DFT results

* PdAl2O4 (space group C2/m): r2SCAN cell volume per atom 9.9 A^3/atom
* TbNiAl<sub>2</sub> (space group Cmcm): r2SCAN λ 0.27, percentage of the electron-phonon coupling constant λ from the three lowest branches 25 %, superconducting T<sub>c</sub> without 4f moments 0.00 K, superconducting critical temperature T<sub>c</sub> in anisotropic theory with 4f magnetism ignored 0.00 K, Sommerfeld constant γ including the electron-phonon factor (1 + λ) 4.7 mJ/(K² mol of formula units), DOS at E<sub>F</sub> summed over both spin channels 0.40 per eV per atom
* Ni3Sn-type La<sub>3</sub>Al: r2SCAN incompressibility 39 GPa
* Mg<sub>4</sub>SSe<sub>3</sub> (space group Pm-3m), at 3 GPa: DD-PBE0 calculated band gap 2.97 eV
* Na<sub>2</sub>YBiS<sub>4</sub> (space group P2/m): r2SCAN energy separation between the two highest valence bands 0.64 eV
* Mg<sub>2</sub>CdZnO<sub>4</sub> (space group I-42m): HSE06 HSE06 lattice thermal conductivity in the a direction at 300 K from the phonon BTE 27.99 W m-1 K-1, bb component of the lattice thermal conductivity tensor at 300 K (BTE with HSE06 force constants) 27.99 W m-1 K-1, κ<sub>L</sub>,c (300 K, BTE, HSE06) 16.63 W m-1 K-1, phonon mean free path at 50% cumulative lattice thermal conductivity at 300 K (BTE, HSE06) 87.9 nm, average lattice thermal conductivity without isotope scattering at 300 K from the Boltzmann transport equation using HSE06 25.63 W m-1 K-1, four-phonon scattering fraction for heat-carrying phonons at 300 K (BTE, HSE06) 5.8 %
* CuAl<sub>5</sub> (space group P-3m1): r2SCAN incompressibility 101 GPa
* LaPdAu (space group Cmcm): r2SCAN Fermi-level density of states g(E<sub>F</sub>) in the presence of SOC 0.44 per eV per atom
* MnZnAl<sub>2</sub> (space group I4/mmm): r2SCAN mean Bader basin volume V<sub>Bader</sub> of Mn 15.8 Å3, mean Bader basin volume V<sub>Bader</sub> of Zn 15.4 Å3, mean Bader basin volume V<sub>Bader</sub> of Al 12.6 Å3
* HfMo2 on AlGaSb2(110): r2SCAN energy per unit interface area 0.51 J m-2
* cubic Y2O3 (space group Ia-3): HSE06+D3 calculated E<sub>g</sub>^dir 5.82 eV; vs experimental value: band gap = 5.6 eV (approximate value)
* Na<sub>2</sub>CuAsS<sub>4</sub> (space group Pc): r2SCAN+rVV10 magnetic moment per atom 0.00 μB per atom
* Ba6Rh2Ag (space group P-31m): r2SCAN ρλ figure of merit along the worst transport axis 48.3 ×10⁻¹⁶ Ω m², transport spin polarization P<sub>t</sub> -12 %
* VFe<sub>2</sub>Ni<sub>6</sub> (space group C2/m): r2SCAN ρλ figure of merit along the worst transport axis 16.6 ×10⁻¹⁶ Ω m², transport spin polarization P<sub>t</sub> 38 %
* Cd<sub>2</sub>Al (space group P-62m): r2SCAN formation energy per atom 0.18 eV atom⁻¹
* In0.5Al1.5O3 (space group R-3c), random alloy: r2SCAN cell volume per atom 9.5 A^3/atom
* Sc3Ni4Al2 (space group C2/m): r2SCAN ratio of absorption cross-section to particle volume for a small sphere suspended in water at wavelengths of 400 to 700 nm 18 μm²/μm³, ratio of absorption cross-section to particle volume for a small sphere suspended in water at wavelengths of 700 to 1350 nm 6.1 μm²/μm³
* Ra2ZnPuO6 (space group Fm-3m): r2SCAN cell volume per atom 15.1 A^3/atom
* Zr<sub>5</sub>Ge<sub>3</sub>Te (space group P2<sub>1</sub>/c): r2SCAN shear modulus 65 GPa, Young modulus 166 GPa
* rutile-type RuO<sub>2</sub> (110) grown on cubic LaTe (100): r2SCAN+rVV10 work of separation (WoS) 3.39 J m-2, minimum interfacial distance 2.35 Å, contact potential difference 2.78 eV
* LuOsPd (space group Imma): r2SCAN theoretical density 14.79 g/cm^3, energy above the lowest-energy combination of other phases 185 meV/atom, atomization energy per atom 6.01 eV atom⁻¹, Fermi-level density of states 0.59 per eV per atom
* Ba<sub>2</sub>Ag<sub>5</sub>Al<sub>5</sub> (space group Amm2): r2SCAN mean Bader basin volume V<sub>Bader</sub> of Ba 28.3 Å3, mean Bader basin volume V<sub>Bader</sub> of Ag 27.2 Å3, mean Bader basin volume V<sub>Bader</sub> of Al 14.5 Å3
* Y<sub>2</sub>FeSi<sub>2</sub> (space group C2/m): r2SCAN d ln M/d ln V 1.01, bulk modulus 92.2 GPa
* C<sub>16</sub>H<sub>22</sub>N<sub>8</sub>O (space group C2): r2SCAN+rVV10 cell volume per atom 9.1 A^3/atom; vs experimental value: volume = 9.67 Å³/atom (120 K, diffraction)
* Li<sub>3</sub>LaBi<sub>2</sub> (space group P-3m1): r2SCAN per-axis rms displacement of Li atoms from equilibrium at 0 K 0.100 Å, per-axis rms displacement of La atoms from equilibrium at 0 K 0.038 Å, per-axis rms displacement of Bi atoms from equilibrium at 0 K 0.036 Å
* MgHg<sub>2</sub>CdSe<sub>4</sub> (space group I-42m), Ag interstitial: the study of a defect (r2SCAN+rVV10, against HSE06's band edges) defect formation energy for a midgap Fermi level, minimized over the allowed atomic chemical potentials 0.31 eV, interstitial E<sub>f</sub> at E<sub>F</sub> = E<sub>g</sub>/2 (elemental chemical potential) 0.31 eV
* CaTa<sub>2</sub>O<sub>3</sub>(PO<sub>4</sub>)<sub>2</sub> (space group C2/c), at 600 K: r2SCAN a-axis phonon thermal conductivity κ<sub>ph</sub> 2.3 W m-1 K-1, κ<sub>L</sub>,b 1.4 W m-1 K-1, lattice thermal conductivity along the c axis 2.0 W m-1 K-1
* Rb3GaF6 (space group P-1): r2SCAN d<sub>NN</sub>(Ga–F) 1.90 Å, d<sub>NN</sub>(Rb–F) 2.67 Å
* ZnNi<sub>3</sub>O<sub>4</sub> (space group Pm-3m): r2SCAN+U largest atomic magnetic moment 1.66 μB, saturation magnetization 0.00 T, E(lowest non-FM order) − E(FM) -111 meV per magnetic atom
* Tl<sub>4</sub>InBr<sub>7</sub> (space group C2/m): r2SCAN+rVV10 electron effective mass m<sub>n</sub>* (density of states) 0.93 m_0, 300 K effective density of conduction-band states N<sub>C</sub> 2.2e+19 per cm³, energy separation to the next conduction band 1.24 eV, effective hole mass 1.4 m_0, valence-band density-of-states effective mass 2.5 m_0, hole effective density of states (Nv) at 300 K 1e+20 per cm³
* Ba2TiSi2O8 (space group P4bm): r2SCAN highest electromechanical coupling k² in the thickness-shear mode 25.4 %, maximum effective transverse piezoelectric stress constant of a clamped thin film 1.09 C/m2, maximum harvesting FOM (e<sub>31</sub>,f)²/(ε_0ε_r) 9.4 GPa
* MoPtAu (space group Cmmm): PET-OMat-S (machine-learned potential) formation energy per atom -0.04 eV atom⁻¹